We ran PBEsol on ordered In0.75Al0.25P [Amm2] (remark: doubtful) and found that its static dielectric constant is 13.1.
We ran r2SCAN on LiO2Ta [P63/mmc] and found that its static dielectric constant is 17.8.
When CrThGeO7 [R3m] is calculated with r2SCAN, the static dielectric constant is 7.1.
When GePtS [P213] is calculated with r2SCAN, the static dielectric constant is 22.0.
We ran r2SCAN on BaF6LiRh [P312] and found that its static dielectric constant is 7.5.
We ran r²SCAN+rVV10 on CsHfIO6 [Imma] and found that its static dielectric constant is 16.4.
We ran PBE+D3(BJ) on beta-GaS (+1.5% strain along [1-100], no Poisson relaxation) and found that its static dielectric constant is 8.9. As measured, unstrained GaS (P63/mmc) has a static permittivity of 8.63 (average over crystal directions).
We ran r²SCAN+rVV10 on monoclinic Ga2S3 [Cc] and found that its static dielectric constant is 9.4. When Ga2S3 (γ, F-43m) is measured, the static permittivity is 7.5 (298 K, infrared reflectivity).